Calculated properties

With r2SCAN, we obtain for Mg3SbN (space group Pm-3m) a crystallographic density Dx of 4.23 g/cm^3, an E_hull (compound itself excluded from the hull) of -37 meV atom⁻¹ and a cohesive energy per atom of 3.25 eV atom⁻¹.

With r2SCAN, we obtain for Ag3TaSSe3 (space group R3m) an atomic volume of 29.6 Å³ per atom.

Experiment gives Mn2V2O7 (C2/m) a band gap of 1.75 eV (beta, monoclinic thortveitite-like, powder, UV-vis diffuse reflectance). Experiment gives Mn2V2O7 (phase not stated) a smallest direct gap of 1.75 eV (film, UV-visible absorption). With GW (G0W0 from r2SCAN), we obtain for β-Mn2V2O7 (space group C2/m) a theoretical Eg^dir of 2.01 eV, a theoretical electronic band gap Eg with SOC included of 1.95 eV, a magnitude of the valence-band-edge exchange splitting of 2.30 eV, an energy separation between the spin-up and spin-down conduction band minima of 0.33 eV, a VBM quasiparticle weight Z of 0.67 and a quasiparticle weight at the conduction band minimum of 0.67.

With LDA, we obtain for the (11-20) surface of Nb3V4Sn2 (space group P-3m1) (9.0 Å film) a work function of 4.20 eV.

Calculations on Pt2 Se4 Zr1 (space group P21/m) with r2SCAN+rVV10 yield an atomic volume of 22.0 Å³ per atom.

With r2SCAN, we obtain for O6 Pd1 Te1 Y1 (space group P-31c) an average spin moment ms per Pd site including the moments it induces of 1 μB.

With r2SCAN, we obtain for Y2IrPt3Ga4 (space group P-4m2) a density of states at the Fermi energy of 0.57 per eV per atom.

Calculations on BaAg3Au2 (space group P6/mmm) with r2SCAN yield an average Ba Bader charge of 1.34 e, an average Ag Bader charge of -0.07 e and an average Au Bader charge of -0.57 e.